When B2S6SnSr (R-3, No. 148) (at T = 300 K) is calculated with r²SCAN, the median free path (heat carriers) is 18 nm, the median speed (heat carriers) is 2.4 km/s and the median lifetime (heat carriers) is 7.2 ps.
We ran QSGW on GaO2SY (P4mm, No. 99) and found that its calculated smallest direct gap is 4.688 eV.
When the 155Gd Mössbauer effect in B12BaGd (P4/mmm, No. 123) is calculated with r²SCAN, the isomer shift against a source in SmPd3 (Gd) is 0.87 mm/s, the quadrupole coupling (Gd) is 0.24 mm/s, the field gradient Vzz (Gd) is 0.54 ×10²¹ V/m² and the field gradient's asymmetry (Gd) is 0.99.
We ran r²SCAN on As2CoY (P4/nmm, No. 129) and found that its net magnetic moment is 0.00 μB per atom.
We ran r2SCAN+rVV10 on CeIn2PuSe4 (P2/m, No. 10) and found that its electron density of states mass is 8.5 m_e, its effective density of conduction states at 300 K is 6.2e+20 per cm³, its distance to the next conduction band of its spin is 0.03 eV, its hole density of states mass is 26 m_e, its effective density of valence states at 300 K is 3.2e+21 per cm³ and its distance to the next valence band of its spin is 0.29 eV.
In the lab, BaS2Sn (P21/c) shows a = 6.092, b = 12.162, c = 6.246 Å (monoclinic, P21/c setting, powder XRD, on the paper's own axes). When BaS2Sn (P21/c, No. 14) is calculated with vdW-DF-cx, the lattice constant a is 6.066 Å, the lattice constant b is 12.011 Å, the lattice constant c is 6.210 Å and the cell angle β is 97.40 degrees.
We ran r2SCAN+rVV10 on a monoclinic ScTaO4(110)/cubic Rb2PbCl6(110) junction and found that its work of separation is 0.29 J/m², its shortest distance across is 2.78 Å and its interface dipole is 0.19 eV.
When Ge2PdTi2 (C2/m, No. 12) is calculated with r²SCAN, the reflectance (450 nm) is 46 %, the reflectance (550 nm) is 49 %, the reflectance (633 nm) is 52 % and the reflectance (650 nm) is 53 %.
When Be2HgSe5Zn2 (R3m, No. 160) is calculated with r²SCAN, the calculated smallest direct gap is 1.045 eV.
When Na2O6TiU (R3, No. 146) is calculated with r²SCAN, the electron density of states mass is 26 m_e, the effective density of conduction states at 300 K is 3.4e+21 per cm³, the distance to the next conduction band is 0.48 eV, the hole mass is 4.8 m_e, the hole density of states mass is 20 m_e and the effective density of valence states at 300 K is 2.2e+21 per cm³.
When Bi3Pd12Sc (P4/mmm, No. 123) is calculated with r²SCAN, the mean interband ε2 from 800 to 2500 nm is 40.
We ran r²SCAN on Y2Cu2O2TeSe (P4mm) (remark: signs depend on the cell's orientation) and found that its Pockels coefficient (r33) is 1.42 pm/V, its Pockels coefficient (r51) is 0.79 pm/V and its Pockels coefficient (r13) is -0.06 pm/V.
When AgPRu (P4/nmm, No. 129) is calculated with r²SCAN, the field gradient Vzz (Ru) is 2.81 ×10²¹ V/m², the field gradient's asymmetry (Ru) is 0.00, the quadrupole coupling size (Ru) is 31.3 MHz, the highest NQR line (Ru) is 9.38 MHz, the field gradient Vzz (Ag) is -10.3 ×10²¹ V/m² and the field gradient's asymmetry (Ag) is 0.00.
We ran r2SCAN+rVV10 on Lu2MgSe4 (Fd-3m) and found that its volume is 26.5 Å³ per atom.
We ran HSE06 on a niobium-for-zirconium substitution in CaO8V2Zr (I-4m2, No. 119) and found that its transition level above valence band (+1/0) is 3.11 eV and its transition level below conduction band (+1/0) is 0.87 eV.
When BrCuLaNb2O7 (P4/mmm, No. 123) is calculated with r²SCAN (remark: has imaginary modes; without LO-TO splitting), the highest zone-center phonon frequency is 998 cm⁻¹.
We ran r2SCAN+rVV10 on Sc(NH3)Cl3 (P-1) and found that its elastic constant (C44) is 5.6 GPa, its elastic constant (C55) is 8.2 GPa, its elastic constant (C66) is 4.8 GPa, its elastic constant (C14) is -2.1 GPa, its elastic constant (C15) is -1.9 GPa and its elastic constant (C16) is 1.0 GPa.
When Cl5CuKV (C2/c, No. 15) is calculated with r2SCAN+U, the volume is 24.3 Å³ per atom.
When As2Se3 (C2/m, No. 12) is calculated with HSE06 + SOC, the undoped conductivity over relaxation time (600 K) is 0.00088 ×10¹⁸ per Ω m s and the undoped conductivity over relaxation time (900 K) is 0.039 ×10¹⁸ per Ω m s.
When Hg3Se4Sn (Pmn21, No. 31) is calculated with HISS+SOC, the calculated smallest direct gap is 1.530 eV.
We ran r2SCAN+U on Mn2O7Sr2Y (P21/m, No. 11) and found that its formation energy is -2.86 eV per atom.
We ran r2SCAN+D3(BJ) on C4H5NO3 (P212121, No. 19) (P = 1 GPa) and found that its calculated smallest direct gap is 4.586 eV.
We ran r2SCAN+rVV10 on CuInTe2 (Pmn21, No. 31) (at T = 300 K) and found that its frequency below which heat is carried in 100 nm grains (50%) is 39 cm-1 and its frequency below which heat is carried in 100 nm grains (90%) is 79 cm-1.
We ran r2SCAN+rVV10 on Cu2HgSe2SiTe2(010) surface (Fmm2, No. 42) (top layer half a plane of Cu, then Te, from the bulk band edges) and found that its surface electron affinity is 5.11 eV.